## NaNH2 in Pmmn
r²SCAN+D3 results
formation energy: -0.44 eV per atom
lab value: NaNH2 (Fddd): formation enthalpy = -123.8 kJ/mol (298.15 K)

## CdTe, biaxial ε∥ = +3%, (001) plane
PBEsol results
lowest optical phonon at the zone centre (negative if imaginary): 134.2 cm⁻¹
mean lattice thermal conductivity at 300 K: 6.243 W/(m K)
lattice thermal conductivity across the c axis at 300 K: 6.431 W/(m K)
lattice thermal conductivity along the c axis at 300 K: 5.866 W/(m K)
mean lattice thermal conductivity at 300 K with a single isotope of each element: 6.371 W/(m K)
lab value: unstrained CdTe (F-43m): thermal conductivity = 0.06 W/(cm K) (298 K, approximate value), thermal conductivity = 0.06 W/(cm K) (300 K)

## hexagonal close-packed Li
PBEsol results
density: 0.570 g/cm³
lab value: density = 0.544 g/cm³ (hcp, 78 K, X-ray diffraction)

## CaAgGe in P-62m, biaxial ε∥ = +1.5%, (0001) plane
r2SCAN results
strain normal to the (0001) plane: -1.291 %

## iodide sodalite (Na4Al3Si3O12I)
r²SCAN, for one domain at 0 K results
size of the longitudinal piezoelectric coefficient d along c: 0.0 pC/N

## NaBiMgIrO6 in R3
r2SCAN results
density: 7.33 g/cm³
energy above competing phases: 52 meV/atom
cohesive energy: 4.41 eV/atom

## Sc2GaN3 in I4/mmm, -4.5% axial strain in the [001] direction
PBEsol results
calculated band gap: 0.28 eV

## ThRh2Si2 in I4/mmm, (103) surface
r2SCAN results
work function: 3.94 eV

## PbS in Cmcm
r²SCAN+rVV10 results
lowest optical vibration at Γ: 26 cm⁻¹
highest vibration at Γ, with the longitudinal shift: 269 cm⁻¹

## Ni3V2S6 in P-31m
r2SCAN results
density: 4.67 g/cm³
cohesive energy: 4.53 eV/atom
states at Fermi level: 0.132 per eV per atom

## CsCl-type TaMo, cell parameters taken from WMo
r2SCAN results
density of states within about 0.2 eV of the Fermi level: 0.534 states/eV per atom
mean Fermi velocity: 8.650 10⁵ m/s

## LiAl(CN2)2 in P2/m
r²SCAN+rVV10 results
static dielectric constant: 10.7

## Zr2SnSiO8 in I-4m2
SevenNet-0 (machine-learned potential) results
volume: 12.5 Å³ per atom

## KMn2O4 in P21
r²SCAN+U results
density: 2.85 g/cm³
energy above competing phases: 275 meV/atom

## MgHg2 in Pnma
PBE results
density: 10.28 g/cm³
energy above competing phases: 13 meV/atom
cohesive energy: 0.75 eV/atom
states at Fermi level: 0.37 per eV per atom

## RbKPb2O3 in R32
r2SCAN results
net magnetic moment: 0.00 μB per atom

## PtCu3 in Pmmm
PBEsol+SOC results
remark: doubtful: it includes the strain energy of another functional's geometry
formation energy: -0.08 eV per atom
lab value: PtCu3 (Pm-3m): formation enthalpy = -43.19 kJ/mol (powder, direct synthesis calorimetry)

## ZnGaAlO4 in Imma, biaxial ε∥ = -1.2%, (001) plane
PBEsol results
mean electron effective mass: 0.29 electron masses

## alpha-Ti in P63/mmc
PBEsol results
elastic Debye temperature: 401.0 K
lab value: Debye temperature = 420 K (low-temperature value)

## rock-salt PbSe in Fm-3m, biaxial ε∥ = +2.25%, (001) plane
PBE results
mean electron effective mass: 0.13 electron masses
lab value: unstrained PbSe (Fm-3m): electron mass = 0.3 m_e (density-of-states)

## BiSbSe2Te in C2/m, sheet, 2 layers
HSEsol results
calculated band gap: 0.83 eV
lab value: bulk BiSbSe2Te (phase not stated): band gap = 0.3 eV (single crystal, approximate, bulk gap of topological insulator)

## RbLi2BO3 in R32
r2SCAN results
formation energy: -2.24 eV per atom

## InAlP2 in P-4m2
GFN1-xTB (tight binding) results
volume: 23.8 Å³ per atom

## CdGeO3 in R-3c, biaxial ε∥ = +1%, (0001) plane
PBEsol results
remark: doubtful
static dielectric constant: 46.7

## Na2LiHSe2 in R3m
PBE results
density: 2.82 g/cm³
energy above competing phases: 58 meV/atom
cohesive energy: 2.70 eV/atom

## NaFeO2 in P3121, transition: Néel
r²SCAN linear response, mean field results
mean-field Néel temperature by linear response: 1613 K

## Ca5MgP4 in Pnma
r²SCAN+rVV10 results
remark: without LO-TO splitting
highest zone-center phonon frequency: 368 cm⁻¹

## HfTiNi2 in Amm2
r2SCAN results
volume: 14.8 Å³ per atom

## NaPt2Zn3 in P6/mmm
PBE results
formation energy: -0.42 eV per atom

## cubic KTaO3, biaxial ε∥ = -2.4%, (001) plane
PBEsol results
volume: 12.2 Å³ per atom
lab value: unstrained KTaO3 (Pm-3m): volume = 12.69 Å³/atom (298 K, diffraction)

## Cu2WSe4 in I-42m
r2SCAN results
density-of-states mass of the electrons: 3.43 mₑ
electron mass in the lightest direction: 1.58 mₑ
electron mass in the heaviest direction: 2.08 mₑ
electrons' distance to the next band at their edge: 0.01 eV
density-of-states mass of the holes in r2SCAN: 2.97 mₑ
hole mass in the lightest direction: 0.80 mₑ

## BiSeBr in Pnma
HSE06 results
calculated band gap: 2.20 eV
lab value: optical gap = 1.5 eV (light polarised E parallel to c)